First-principles data

| Compound | Space group | Case | Theory | Remark | Result | observed |
|---|---|---|---|---|---|---|
| KTlPbS2 | C2/m | - | HSE06 | - | calculated smallest direct band-gap energy Eg,dir 1.67 eV; calculated band gap including spin-orbit coupling 1.56 eV; calculated direct band gap with SOC 1.56 eV | - |
| SrVO3Cl | Pnma | - | r²SCAN | - | calculated smallest direct band-gap energy Eg,dir 2.32 eV | - |
| Sm(CN2)Cl | P21/m | - | HSE06 | 4f levels left out | calculated smallest direct band-gap energy Eg,dir 4.90 eV; calculated band gap including spin-orbit coupling 4.55 eV | - |
| scheelite-type SrMoO4 | I41/a, tetragonal | at the r2SCAN geometry | CAM-B3LYP | - | calculated smallest direct band-gap energy Eg,dir 8.46 eV | - |
| F13 H4 P1 Sr2 | P4122, tetragonal | - | HSE06 | - | calculated smallest direct band-gap energy Eg,dir 9.97 eV; calculated band gap including spin-orbit coupling 9.97 eV | - |
| chalcopyrite CuAlTe2 | - | - | HSE06+D3 | - | calculated smallest direct band-gap energy Eg,dir 2.26 eV; calculated band gap including spin-orbit coupling 2.05 eV; mass density 5.46 g/cm³; E_hull (compound itself excluded from the hull) -46 meV/atom | band gap = 2.06 eV, band gap = 2.06 eV (chalcopyrite, 300 K), density = 5.5 g/cm³ (chalcopyrite) |
| lanthanum carbide La4C7 | P21/c, monoclinic | - | r²SCAN | - | calculated smallest direct band-gap energy Eg,dir 0.83 eV | - |
| Ba5 In4 S7 Te4 | Imm2, orthorhombic | - | HSEsol | - | calculated smallest direct band-gap energy Eg,dir 2.05 eV | band gap = 2.13 eV (optical absorption edge) |
| Cl6 Li2 Te1 | P-31m, trigonal | - | HSE06 | - | calculated smallest direct band-gap energy Eg,dir 3.43 eV; calculated band gap including spin-orbit coupling 3.11 eV; calculated direct band gap with SOC 3.11 eV | - |
| witherite (BaCO3) | Pnma, orthorhombic | - | HSE06 | - | calculated smallest direct band-gap energy Eg,dir 6.28 eV | - |
| B2 Mg1 O4 | Pbcn, orthorhombic | - | HSE06 | - | calculated smallest direct band-gap energy Eg,dir 7.34 eV | - |
| Sn2ClF3 | P213 | - | r²SCAN | - | calculated smallest direct band-gap energy Eg,dir 4.02 eV; calculated band gap including spin-orbit coupling 3.94 eV | - |
| O3 Se1 Tl1 | P21/c, monoclinic | - | HSE06 | - | calculated smallest direct band-gap energy Eg,dir 3.09 eV; calculated band gap including spin-orbit coupling 2.78 eV; calculated direct band gap with SOC 3.09 eV | - |
| lead tin tungsten oxide PbSnW2O8 | C2, monoclinic | - | r²SCAN+rVV10 | - | calculated smallest direct band-gap energy Eg,dir 2.95 eV | - |
| C10H10AuCl5N2 | Ibam, orthorhombic | - | HSE06 | - | calculated smallest direct band-gap energy Eg,dir 2.73 eV; calculated band gap including spin-orbit coupling 2.76 eV; calculated direct band gap with SOC 2.77 eV | - |
| As1 Ga4 Sb3 | I-42m, tetragonal | - | HSE06 | - | calculated smallest direct band-gap energy Eg,dir 0.88 eV | GaAs0.25Sb0.75 (alloy, F-43m): band gap = 0.68 eV (polycrystal, 300 K, optical) |